r²SCAN predicts that intermetallic La8YIn2 (Immm, #71) has a cell volume per atom of 35.2 Å3/atom.
r²SCAN predicts that Ag7Al3 (Pmm2) has a cell volume per atom of 16.8 Å3/atom.
As measured, unstrained TiH2 (Fm-3m) has a volume of 7.25 Å³/atom (diffraction). LDA gives fluorite-type TiH2 (uniaxially strained by +1% along [110]) a cell volume per atom of 6.8 Å3/atom.
r²SCAN predicts that CoSi (cobalt silicide) (C2/m, #12) has a cell volume per atom of 11.5 Å3/atom.
r²SCAN gives CaRuO4 (calcium ruthenium oxide) (P-1, #2) a cell volume per atom of 12.8 Å3/atom.
vdW-DF2 gives SrCu2O2 (strontium copper oxide) (I4_1/amd, #141) a cell volume per atom of 16.2 Å3/atom.
r²SCAN+rVV10 gives W3MoSe4S4 (P-6m2, #187) a cell volume per atom of 19.3 Å3/atom.
r²SCAN predicts that intermetallic Nb5VGa2 (P-4m2, #115) has a cell volume per atom of 16.8 Å3/atom.
When Ba2In5As5 (Pnma) is measured, the volume is 28.03 Å³/atom (293 K, diffraction). r²SCAN+rVV10 gives Ba2In5As5 (barium indium arsenide) (Pnma, #62) a cell volume per atom of 28.3 Å3/atom.
LDA gives CuNi3Al4 (Cmmm) a cell volume per atom of 11.7 Å3/atom.
r²SCAN predicts that Hf4Zr6Rh9AuPb2Bi8 (P-4, #81) has a cell volume per atom of 22.0 Å3/atom.
r²SCAN gives La2Ni4SnAs3 (lanthanum nickel tin arsenide) (P-4m2, #115) a cell volume per atom of 17.8 Å3/atom.
r²SCAN gives intermetallic Sr2Ag12Zn5 (R-3m, #166) a cell volume per atom of 19.0 Å3/atom.
r²SCAN+D3(BJ) predicts that CH4N2Se (P-421m) has a cell volume per atom of 13.6 Å3/atom.
r²SCAN predicts that RaPtH6 (radium platinum hydride) (R-3m, #166) has a cell volume per atom of 12.9 Å3/atom.
In the lab, InNbO4 (P2/c) shows a volume of 11.96 Å³/atom (diffraction). MACE-MPA-0 (machine-learned potential) predicts that InNbO4 (C2/c) has a cell volume per atom of 12.3 Å3/atom.
r²SCAN gives CaNi (Cmcm) a cell volume per atom of 21.8 Å3/atom.
r²SCAN predicts that CsLi2Cl3 (cesium lithium chloride) (P-4m2, #115) has a cell volume per atom of 25.3 Å3/atom.
r²SCAN predicts that CrRh2S4 (chromium rhodium sulfide) (P4_122, #91) has a cell volume per atom of 17.1 Å3/atom.
GGA-PBEsol gives Ti3VRu4 (Im-3m) a cell volume per atom of 13.8 Å3/atom.
HSE06 gives intermetallic BaMgZn2Ga2 (P-3m1, #164) a cell volume per atom of 22.7 Å3/atom.
LDA predicts that Ag2PtF6 (R-3) (remark: doubtful: it relaxed to a cell whose proportions differ from the given one's by over 8%) has a cell volume per atom of 12.7 Å3/atom.
r²SCAN predicts that intermetallic LaPdAu11 (C2/m, #12) has a cell volume per atom of 19.1 Å3/atom.
r²SCAN gives intermetallic IrCo5Ag2 (Amm2, #38) a cell volume per atom of 13.1 Å3/atom.